rock-salt PuS: calculated and measured properties

### Density
| source | value | notes |
|---|---|---|
| DFT-PBEsol | 11.01 g/cm³ | calculated |
| DFT-PBE | 10.3 g/cm³ | calculated |
| experiment | 10.6 g/cm³ | 100% theoretical density |
| experiment | 10.58 g/cm³ | NaCl type |
| experiment | 10.61 g/cm³ | x-ray |

### Band gap
| source | value | notes |
|---|---|---|
| rVV10 | 0.00 eV | calculated |
| DFT-PBEsol | 0.00 eV | calculated |
| PBEsol+SOC | 0.00 eV | calculated |
| DFT-PBE | 0.00 eV | calculated |
| DFT-r2SCAN | 0.00 eV | calculated |
| rMS-RPBEl | 0.00 eV | calculated |
| experiment | 0.24 eV | - |

### Volume
| source | value | notes |
|---|---|---|
| DFT-PBE | 22.26 Å³/atom | calculated |
| MACE-MPA-0 (machine-learned potential) | 21.95 Å³/atom | calculated |
| DFT-r2SCAN | 22.64 Å³/atom | calculated |
| rVV10 | 22.95 Å³/atom | calculated |
| DFT-PBEsol | 20.83 Å³/atom | calculated |
| rMS-RPBEl | 21.7 Å³/atom | calculated |
| experiment | 21.21 Å³/atom | diffraction |